Formula & Symmetry & Case & measured & Functional & Remark & Magnetic moment [μB per atom] \\
\hline
MoVTe4 & P-6m2 & - & - & rMS-RPBEl & - & 0.17 \\
Na2CdRhF8 & Cmmm & - & - & r²SCAN & - & 0.00 \\
Mg5As2Te2 & P-3m1 & - & - & r²SCAN+rVV10 & - & 0.00 \\
K2Pa2Te5 & Cmce & - & - & r²SCAN+rVV10 & - & 0.22 \\
MnCu4Sn & F-43m & - & - & r²SCAN & - & 0.00 \\
Co4Sn5 & Cmcm & - & - & r²SCAN & the magnetic order is undecided & 0.00 \\
KSrBiTeO6 & P-1 & - & - & r²SCAN & - & 0.00 \\
SrCa3Co & P2_1/m & - & - & r²SCAN & - & 0.00 \\
CuBSeS & I2_12_12_1 & - & - & r²SCAN & - & 0.00 \\
BaFeF6 & R-3m & - & - & r²SCAN+U & - & 0.50 \\
CoSb2O3Br2 & P-1 & - & - & rVV10 & not the ground state & 0.38 \\
CuMg30VO32 & Pmmm & - & - & r²SCAN+U & - & 0.03 \\
Ag4HgCl7 & P-1 & - & - & r²SCAN+rVV10 & - & 0.00 \\
Fe4TiSnO8 & I-4m2 & - & - & PBE+U & - & 0.00 \\
YCo9Si2 & I4_1/amd & - & - & r²SCAN & - & 1.07 \\
MnPd4Cu2Te & R-3m & - & - & r²SCAN & - & 0.00 \\
CaY15O24 & C2 & - & - & r²SCAN & - & 0.03 \\
HfPo2Te3 & Cmcm & - & - & vdW-DF-cx & - & 0.00 \\
Rh(Se2O5)(SeO4) & Cc & - & - & r²SCAN & - & 0.08 \\
MnNi6Al & P4/mmm & - & Mn0.5Al0.5Ni3 (alloy, Pm-3m): saturation moment per atom 0.465 μB (Spontaneous magnetisation extrapolated to 0 K) & r²SCAN & - & 0.80 \\
orthorhombic CdP2 & - & - & - & HSE06 & - & 0.00 \\
Sr2CuPdO5 & Cmc2_1 & - & - & r²SCAN & - & 0.00 \\
Ru4IrCoSi2 & P-4m2 & - & - & LDA & - & 0.12 \\
Sr4Mn3Ge3O15 & P6_3/m & - & - & r²SCAN & - & 0.44 \\
RuCo5Cu2 & P-6m2 & sheared by +3.38% between the [11-20] and [0001] axes & - & v2-sregTM & - & 1.07 \\
CaGdAgF6 & P-6 & - & - & r²SCAN & - & 0.00 \\
TiOCl & Pmmn & - & - & r²SCAN+U+rVV10 & in its own antiferromagnetic order & 0.00 \\
NbWNi6 & Pmm2 & - & - & r²SCAN & - & 0.00 \\
NiMn5O12 & C2/m & - & - & r²SCAN+U+rVV10 & - & 0.83 \\
HgZnSeS & R3m & - & - & HSE06+D3 & - & 0.00 \\
CaLa15Y4 & P4/mmm & - & - & r²SCAN & - & 0.00 \\
Cu2MoBr6 & R-3 & +2.4% biaxial (0001) strain at constant perpendicular cell length & - & r²SCAN+D3(BJ) & - & 0.22 \\